First-principles data

Crystal & Space group & System & Theory & Remark & Atomic volume [Å^3/atom] & experiment \\
\hline
trigonal RaGaO$_{6}$I & #149 & - & PBEsol & - & 15 & - \\
Y2MgPt4Ge3 & P-4m2 & - & r2SCAN & - & 19 & - \\
cubic MgInGa$_{4}$S$_{8}$ & #216 & uniaxially strained by -1% along [111] & CHGNet 0.3.0 (machine-learned potential) & - & 21 & - \\
VAuGa & P-62m & - & r2SCAN & not the ground state & 16 & - \\
monoclinic C$_{10}$H$_{6}$AgNO$_{2}$ & #15 & - & r²SCAN+rVV10 & - & 10 & - \\
tetragonal BaAgO$_{2}$ & #123 & - & PBEsol & - & 16 & - \\
tetragonal SrMg$_{30}$NiO$_{32}$ & #123 & - & r²SCAN+U & - & 10 & - \\
Sc5HfN5 & C2/m & - & r2SCAN & - & 13 & - \\
KNa4Cl5 & Immm & - & r2SCAN & - & 24 & - \\
cubic CaBe$_{13}$ & #226 & - & r2SCAN & - & 10 & - \\
Pt3In & I4/mmm & - & r2SCAN & - & 16 & Pt3In (Pm-3m): volume 15.86 Å³/atom (diffraction) \\
orthorhombic MgHg$_{2}$Zn$_{2}$S$_{5}$ & #44 & - & LDA+U & - & 21 & - \\
Gd5AgS8 & I-4 & - & r2SCAN & - & 21 & - \\
monoclinic Ni$_{2}$InSb$_{3}$ & #4 & - & r²SCAN+rVV10 & - & 21 & - \\
tetragonal Y$_{5}$IrAg$_{4}$ & #123 & - & r2SCAN & - & 23 & - \\
CaPtOF2 & Pmm2 & - & r2SCAN & - & 13 & - \\